Experimentally, PuMn2 (Fd-3m) has a density of 11.95 g/cm³ (Cu2Mg type, X-ray).
Q: What does PBE give for cubic Laves phase PuMn$_{2}$?
A: The mass density is 12.63 g/cm³, the energy relative to the most stable decomposition products is 100 meV per atom, the cohesive energy per atom is 3.63 eV atom⁻¹ and the DOS at the Fermi level is 2.74 per eV per atom.

Task: estimate the PBE result for Sc$_{3}$Ti$_{2}$Ge$_{3}$ (P6$_{3}$/mcm).
Answer: theoretical energy band gap 0.0 eV

Experimentally, Fe2B (I4/mcm) has a volume of 9.24 Å³/atom (diffraction).
Q: What does PBE give for tetragonal Fe2B (I4/mcm)?
A: The volume per atom is 9 Å^3/atom.

Q: What does PBE give for NbZr$_{2}$N$_{3}$ (P$\bar{3}$m1)?
A: The enthalpy of formation is -1.5 eV atom⁻¹.

Task: estimate the the RPA on formation and cohesion (on PBE's orbitals) result for MgNiH$_{3}$ (Pm$\bar{3}$m).
Answer: formation energy in the random phase approximation -0.09 eV atom⁻¹ and RPA cohesive energy 2.57 eV atom⁻¹

Q: What does r²SCAN give for Sn$_{8}$P$_{7}$S (Fm$\bar{3}$m)?
A: The volume per atom is 22 Å^3/atom.

Task: estimate the r²SCAN result for Zr$_{2}$TaCN$_{2}$ (I4/mmm).
Answer: theoretical energy band gap 0.0 eV

Q: What does r2SCAN+rVV10 give for the (001) surface of CaPb2O5 (C2/c) (remark: perhaps lowered by a distortion)?
A: The surface energy is 0.8 J/m².

Task: estimate the rSCAN result for ordered Cd$_{0.5}$Zn$_{0.5}$O (P3m1).
Answer: volume per atom 14 Å^3/atom

Q: What does r2SCAN+U give for Cs$_{2}$FeCrCl$_{6}$ (C2/m)?
A: The mass density is 3.41 g/cm³ and the energy relative to the most stable decomposition products is 0 meV per atom.

Q: What does PBEsol give for C15 CaNi2 (Fd-3m)?
A: The enthalpy of formation is -0.2 eV atom⁻¹.

Q: What does PBEsol give for LaBi$_{2}$O$_{4}$Cl (P4/mmm)?
A: The lowest optical-branch frequency at the BZ center (negative for an imaginary mode) is 51.91 1/cm, the orientation-averaged phonon thermal conductivity at room temperature is 4.561 W/m·K, the κ$_{L}$ perpendicular to c at room temperature is 6.395 W/m·K, the lattice thermal conductivity in the c direction at room temperature is 0.894 W/m·K and the orientation-averaged phonon thermal conductivity at room temperature for isotopically pure material is 4.576 W/m·K.

Task: estimate the PBE result for TlNi$_{2}$S$_{2}$ (I4/mmm).
Answer: net spin moment 0.0 μ_B/atom

Task: estimate the PET-OMAD-S+D3(BJ) (machine-learned potential) result for a sheet of AlOCl (Pmmn) (3 layers).
Answer: cleaving energy 0.3 J/m²

Task: estimate the PBEsol result for W$_{2}$Al$_{3}$ (I4/mmm) (remark: without LO-TO splitting).
Answer: highest Γ-point phonon frequency 356 1/cm

Q: What does r²SCAN give for Ca$_{2}$Cr$_{2}$Si$_{2}$C (I4/mmm)?
A: The net spin moment is 0.6 μ_B/atom.